DFT results

r2SCAN predicts that Ba3CaTiWO9 [P63mc] has a density of 6.12 g/cm³.

evGW0 from r2SCAN predicts that Pb₂SSe [R3̄m] has a least direct gap by evGW0 of 0.87 eV. Experiment gives PbS0.5Se0.5 (alloy, Fm-3m) a band gap of 0.33 eV (300 K).

r2SCAN gives AgSn₂Sr [Cmcm] a unscreened plasma energy of free electrons of 4.17 eV, a least unscreened plasma energy over polarisations of 3.44 eV, a lowest plasmon of 11.54 eV, a sunlight absorbed by an opaque piece of 44 %, a daylight through a 10 nm film of 25 % and a width of hyperbolic range of 0.00 eV.

r2SCAN+rVV10 predicts that Br₅LiNp [C2/c] has an energy above hull of 60 meV/atom, a cohesive energy of 3.59 eV/atom, a density of 4.53 g/cm³ and a formation energy with spin-orbit coupling of -1.596 eV/atom.

r2SCAN+rVV10 predicts that GeHgLi₂Se₄ [I4̄2m] has a vibrational free energy (50 K) of 34 meV/atom, a vibrational free energy (100 K) of 28 meV/atom, a vibrational free energy (200 K) of 6 meV/atom, a vibrational free energy (298 K) of -26 meV/atom, a vibrational free energy (600 K) of -166 meV/atom and a vibrational free energy (1000 K) of -411 meV/atom.

r2SCAN predicts that CaSiAs2 [I-42d] (remark: signs depend on the cell's orientation) has an ions' part of the Pockels coefficient (r63) of -5.66 pm/V and an ions' part of the Pockels coefficient (r41) of -0.18 pm/V.

r2SCAN predicts that Ga₄Ir₅La₂ [Fmmm] (remark: metallic, and in good metals electrons carry most of the heat) has a bulk over shear modulus of 2.54, a longitudinal sound speed of 4.34 km/s, a transverse sound speed of 2.21 km/s, a mean sound speed of 2.47 km/s, a Debye temperature of 277 K and a minimum lattice thermal conductivity of 0.69 W/(m K).

r2SCAN gives the (011) InO₂Sc₃ surface [Pmmn] (remark: perhaps lowered by a distortion) a surface energy of 1.21 J/m2.